Simulation summary

orthorhombic WGe2 in #62, element: Ge by PBEsol, harmonic, at constant volume -> vibrational heat capacity at 298 K from PBEsol harmonic phonon calculations 69.6 J/(mol K)
cubic Nb in #229 by DFT-LDA -> mean linear thermal expansivity at 300 K 6.929 10⁻⁶/K, Grüneisen parameter at 300 K 1.645, isobaric heat capacity at 300 K 25.01 J/(mol K), 298.15 K entropy 35.27 J/(mol K) [measured: linear thermal expansion coefficient = 7.3 10⁻⁶/K (273 to 373 K), Grüneisen parameter = 1.59 (298 K, ultrasonic bulk modulus with handbook expansion and heat capacity), heat capacity = 25.1 J/(mol K) (293 K, listed as c_v), standard entropy = 36.4 J/(mol K) (bcc, 298.15 K)]